Calculated properties

r²SCAN predicts that lanthanum ruthenium silicide (LaRuSi3) (space group I4mm) has a maximum phonon energy of 49 meV. r²SCAN predicts that barium strontium gallium silicide (BaSrGa2Si2) (space group P-3m1) has a shortest Ga–Si distance of 2.43 angstrom, a shortest Sr–Si distance of 3.36 angstrom and a shortest Ba–Ga distance of 3.50 angstrom. r2SCAN+rVV10 with HSE06 band edges predicts that Mg vacancy in CaAl2Si2-type BaMg2As2 (space group P-3m1) (in the growth that favours it most) has a formation energy with the Fermi level at midgap of 1.68 eV. r2SCAN shifted to the HSE06 gap gives YCuGeSe3 (space group Cmcm) a real part of the refractive index for E ∥ a at 589 nm of 4.32, a refractive index for 589 nm light polarised parallel to the b-axis of 3.52 and a refractive index n in the crystallographic c direction at λ = 589 nm of 3.60. r²SCAN predicts that AgAl2OCl5 (space group Pbca) has a shortest Al–O distance of 1.77 angstrom, a shortest Al–Cl distance of 2.12 angstrom and a shortest Ag–Cl distance of 2.63 angstrom. r2SCAN+U predicts that CoV5(PO4)6 (space group P1) has a stiffness coefficient c11 of 160 GPa, a stiffness coefficient c12 of 122 GPa, a stiffness coefficient c13 of 106 GPa, a stiffness coefficient c22 of 204 GPa, a stiffness coefficient c23 of 119 GPa and a stiffness coefficient c33 of 229 GPa. r2SCAN+rVV10 and r2SCAN gives indium sesquiselenide (In2Se3) (space group I4_1md) a position of the strongest Raman peak of 168 1/cm, an area percentage of the strongest Raman peak of 58, an absolute Raman scattering efficiency of the strongest line of 1800 ×10⁻⁹ per cm per sr, a total Raman scattering efficiency of 3100 ×10⁻⁹ per cm per sr and an orientationally averaged clamped-ion permittivity of 5.26. Measurements on In2Se3 (phase not stated) find an electronic permittivity of 9.53. r²SCAN predicts that the (001) face of Mn-Ir compound Mn5Ir (space group Cmmm) (terminated by 3 Mn over Mn2Ir) has a work function Φ of 4.2 eV. r2SCAN+rVV10 gives YAuGeTe3 (space group Cmcm) a calculated Eg (with SOC) of 0.00 eV. HSE predicts that LaZnN (space group P42/mmc) (on the lattice of LaNiN) has a calculated bandgap of 0.0 eV. r2SCAN+rVV10 with HSE06 band edges gives an As vacancy (V_As) in Ge2SiAs3 (space group C2/m) (crystallographic site 4i, (x, y, z) = (0.34, 0, 0.95)) an acceptor ionization energy (1−/0) of 0.36 eV, a (1−/0) CTL below the CBM of 0.74 eV, a (2−/1−) CTL above the VBM of 0.83 eV and a (2−/1−) CTL below the CBM of 0.27 eV. r2SCAN+rVV10 predicts that a film of orthorhombic Y3Ge5(010) on hexagonal MgTe(11-20) has a shortest nearest-neighbour distance across the interface of 2.64 angstrom and an interface dipole (ID) of -0.95 eV. r2SCAN+U predicts that lithium cobalt oxide (LiCo2O4) (space group P2/m) has a DOS effective mass md* of the conduction band of 4.7 mₑ, a Nc at 300 K of 2.6e+20 cm^-3, a separation between the lowest conduction band and the next one of the same spin of 0.53 eV, a hole eff. mass of 2.2 mₑ, a valence-band density-of-states effective mass of 2.2 mₑ and an effective density of states at the valence band edge at 300 K of 8.2e+19 cm^-3. r²SCAN gives the Ti-Ir-Pd compound Ti5IrPd4 (space group P4/mmm) a stiffness coefficient c11 of 298 GPa, a stiffness coefficient c12 of 81.0 GPa, a stiffness coefficient c13 of 143 GPa, a stiffness coefficient c33 of 260 GPa, a stiffness coefficient c44 of 79.4 GPa and a stiffness coefficient c66 of 35.0 GPa. r²SCAN predicts that Tm2O3 (space group Ia-3) has an average volume per atom of 14 Å³ per atom. Experiment gives it a volume of 14.43 Å³/atom (diffraction). r²SCAN gives the (110) surface of TaNi4Pd (space group F-43m) (ending in half a plane of Ni over TaNi2Pd) an outward shift δz of outer Ni atoms with respect to mid-slab of -0.10 angstrom.